Simulation summary

According to r2SCAN, NiMgLi3O2F3 (P4/nmm) has a largest local moment of 1.59 μB and an energy of the lowest non-ferromagnetic order relative to the ferromagnetic state of -129 meV per magnetic atom.

At the r²SCAN+rVV10 level, CrSiTeO7 (P-1) (remark: the magnetic order is undecided) shows a largest local moment of 1.94 μB, a spontaneous magnetization of 0.21 T, a magnitude of the spin polarisation P at the Fermi energy of 100 % and an energy of the lowest non-ferromagnetic order relative to the ferromagnetic state of 0.0 meV per magnetic atom.

According to r2SCAN, V2ScGe (P42/n) has a largest local moment of 2.00 μB, a spontaneous magnetization of 0.00 T and a magnitude of the spin polarisation P at the Fermi energy of 0.00 %.

According to r2SCAN, Ga6Fe6Ca (Immm) (remark: the magnetic order is undecided) has a largest local moment of 2.51 μB, a spontaneous magnetization of 0.00 T, a magnitude of the spin polarisation P at the Fermi energy of 0.00 % and an energy of the lowest non-ferromagnetic order relative to the ferromagnetic state of 0.0 meV per magnetic atom.

According to r2SCAN, Cr5B (P-3m1) has a largest local moment of 2.07 μB, a spontaneous magnetization of 0.52 T and a magnitude of the spin polarisation P at the Fermi energy of 100 %.

At the r2SCAN level, Tl7HgRu8O28 (R-3m) (remark: the magnetic order is undecided) shows a largest local moment of 1.18 μB and a spontaneous magnetization of 0.00 T.

At the r2SCAN level, RhNi2 (Cmcm) shows a largest local moment of 0.97 μB, a spontaneous magnetization of 0.88 T, a magnitude of the spin polarisation P at the Fermi energy of 69 % and an energy of the lowest non-ferromagnetic order relative to the ferromagnetic state of 52 meV per magnetic atom.

In experiments on BiCrO3 (C2/c), the ordered moment is 2.55 μB (for Cr, by neutron diffraction) and the saturation moment per atom is 0.01 μB (in a saturating field, approximate weak net moment of antiferromagnet, below 120 K). At the r²SCAN+U level, BiCrO3 (C2/c) shows a largest local moment of 2.42 μB, a spontaneous magnetization of 0.00 T and an energy of the lowest non-ferromagnetic order relative to the ferromagnetic state of -25 meV per magnetic atom.

According to r²SCAN+rVV10, WNb3S8 (R3m) (remark: the magnetic order is undecided) has a largest local moment of 0.43 μB, a spontaneous magnetization of 0.12 T, a magnitude of the spin polarisation P at the Fermi energy of 73 % and an energy of the lowest non-ferromagnetic order relative to the ferromagnetic state of 0.0 meV per magnetic atom.

According to r²SCAN+rVV10, HfMnCu2S4 (P21/m) has a largest local moment of 3.98 μB, a spontaneous magnetization of 0.00 T and an energy of the lowest non-ferromagnetic order relative to the ferromagnetic state of -195 meV per magnetic atom.

At the r²SCAN+U level, Fe6InRh5O18 (P3) (remark: the magnetic order is undecided) shows a largest local moment of 3.92 μB, a spontaneous magnetization of 0.37 T and an energy of the lowest non-ferromagnetic order relative to the ferromagnetic state of -106 meV per magnetic atom.

According to r2SCAN, Fe2Nb2GeSi (Pmc21) has a largest local moment of 2.50 μB, a spontaneous magnetization of 0.00 T, a magnitude of the spin polarisation P at the Fermi energy of 0.00 % and an energy of the lowest non-ferromagnetic order relative to the ferromagnetic state of -50 meV per magnetic atom.

Experimentally, CeSb (Fm-3m) has an ordered moment of 2 μB (magnetically ordered phases, for Ce, quoted from earlier experiments) and a saturation moment per atom of 1 μB (field-aligned paramagnetic phase above the 1/3 plateau, single crystal, SQUID magnetometry). According to r2SCAN, CeSb (Fm-3m) (remark: the magnetic order is undecided) has a largest local moment of 1.04 μB, a spontaneous magnetization of 0.00 T, a magnitude of the spin polarisation P at the Fermi energy of 0.00 % and an energy of the lowest non-ferromagnetic order relative to the ferromagnetic state of -3 meV per magnetic atom.

According to r²SCAN+rVV10, MnSnS2 (Pnma) has a largest local moment of 4.08 μB, a spontaneous magnetization of 0.00 T and an energy of the lowest non-ferromagnetic order relative to the ferromagnetic state of -124 meV per magnetic atom.

At the r2SCAN level, Tl3Eu (P63/mmc) shows a largest local moment of 6.90 μB, a spontaneous magnetization of 0.00 T, a magnitude of the spin polarisation P at the Fermi energy of 0.00 % and an energy of the lowest non-ferromagnetic order relative to the ferromagnetic state of -14 meV per magnetic atom.

At the r2SCAN level, C15 CaIr2 (Fd-3m) shows a largest local moment of 0.24 μB, a spontaneous magnetization of 0.10 T, a magnitude of the spin polarisation P at the Fermi energy of 2 % and an energy of the lowest non-ferromagnetic order relative to the ferromagnetic state of 5 meV per magnetic atom.

According to r2SCAN, V5S9 (P-3m1) has a largest local moment of 1.79 μB, a spontaneous magnetization of 0.32 T, a magnitude of the spin polarisation P at the Fermi energy of 95 % and an energy of the lowest non-ferromagnetic order relative to the ferromagnetic state of 6 meV per magnetic atom.

According to r2SCAN, CoTiB (Cmcm) has a largest local moment of 1.80 μB, a spontaneous magnetization of 0.59 T, a magnitude of the spin polarisation P at the Fermi energy of 8 % and an energy of the lowest non-ferromagnetic order relative to the ferromagnetic state of 6.7 meV per magnetic atom.

At the r²SCAN+U level, Ti7Fe17O32 (P1) shows a largest local moment of 3.96 μB, a spontaneous magnetization of 1.13 T and an energy of the lowest non-ferromagnetic order relative to the ferromagnetic state of -30 meV per magnetic atom.

At the r²SCAN+U level, HfCoO3 (P63cm) (remark: the magnetic order is undecided) shows a largest local moment of 2.53 μB, a spontaneous magnetization of 0.20 T and an energy of the lowest non-ferromagnetic order relative to the ferromagnetic state of -35 meV per magnetic atom.

At the r²SCAN+U level, GeV2O5 (Fddd) shows a largest local moment of 1.49 μB, a spontaneous magnetization of 0.00 T and an energy of the lowest non-ferromagnetic order relative to the ferromagnetic state of -73 meV per magnetic atom.

Experimentally, CrCl2 (Pnnm) has an ordered moment of 3.86 μB (distorted rutile, for Cr). At the r²SCAN+rVV10 level, CrCl2 (Pnnm) shows a largest local moment of 3.39 μB, a spontaneous magnetization of 0.00 T and an energy of the lowest non-ferromagnetic order relative to the ferromagnetic state of -12 meV per magnetic atom.

At the r2SCAN level, CuBaB2O5 (C2) (remark: the magnetic order is undecided) shows a largest local moment of 0.67 μB, a spontaneous magnetization of 0.10 T and an energy of the lowest non-ferromagnetic order relative to the ferromagnetic state of 0.0 meV per magnetic atom.

At the r2SCAN level, PuSb3 (C2/m) shows a largest local moment of 5.16 μB, a spontaneous magnetization of 0.00 T, a magnitude of the spin polarisation P at the Fermi energy of 0.00 % and an energy of the lowest non-ferromagnetic order relative to the ferromagnetic state of -47 meV per magnetic atom.

At the r2SCAN level, Rh4CoGe2 (P4/mmm) (remark: the magnetic order is undecided) shows a largest local moment of 1.96 μB, a spontaneous magnetization of 0.00 T, a magnitude of the spin polarisation P at the Fermi energy of 0.00 % and an energy of the lowest non-ferromagnetic order relative to the ferromagnetic state of -2 meV per magnetic atom.

According to r2SCAN, DyFeC2 (Amm2) (remark: 4f moments left out) has a largest local moment of 1.77 μB, a spontaneous magnetization of 0.00 T, a magnitude of the spin polarisation P at the Fermi energy of 0.00 % and an energy of the lowest non-ferromagnetic order relative to the ferromagnetic state of -20 meV per magnetic atom.

At the r2SCAN level, ZnCo2Mo (Fm-3m) shows a largest local moment of 1.15 μB, a spontaneous magnetization of 0.48 T, a magnitude of the spin polarisation P at the Fermi energy of 74 % and an energy of the lowest non-ferromagnetic order relative to the ferromagnetic state of 10 meV per magnetic atom.

According to r²SCAN+rVV10, Cu2MnWTe5 (P3) (remark: the magnetic order is undecided) has a largest local moment of 4.14 μB, a spontaneous magnetization of 0.19 T, a magnitude of the spin polarisation P at the Fermi energy of 39 % and an energy of the lowest non-ferromagnetic order relative to the ferromagnetic state of 0.0 meV per magnetic atom.

According to r2SCAN, tetragonal CrB (remark: the magnetic order is undecided) has a largest local moment of 0.45 μB, a spontaneous magnetization of 0.00 T, a magnitude of the spin polarisation P at the Fermi energy of 0.00 % and an energy of the lowest non-ferromagnetic order relative to the ferromagnetic state of -2 meV per magnetic atom.

At the r²SCAN+rVV10 level, Bi3MnCa6N2 (I4/mmm) (remark: the magnetic order is undecided) shows a largest local moment of 3.48 μB, a spontaneous magnetization of 0.17 T, a magnitude of the spin polarisation P at the Fermi energy of 43 % and an energy of the lowest non-ferromagnetic order relative to the ferromagnetic state of 2 meV per magnetic atom.

According to r2SCAN, MnInAl2 (P4/nmm) has a largest local moment of 3.21 μB, a spontaneous magnetization of 0.05 T, a magnitude of the spin polarisation P at the Fermi energy of 0.00 % and an energy of the lowest non-ferromagnetic order relative to the ferromagnetic state of -41 meV per magnetic atom.

According to r2SCAN, CrAg2S2F (P-3m1) (remark: the magnetic order is undecided) has a largest local moment of 2.83 μB, a spontaneous magnetization of 0.00 T and an energy of the lowest non-ferromagnetic order relative to the ferromagnetic state of -1 meV per magnetic atom.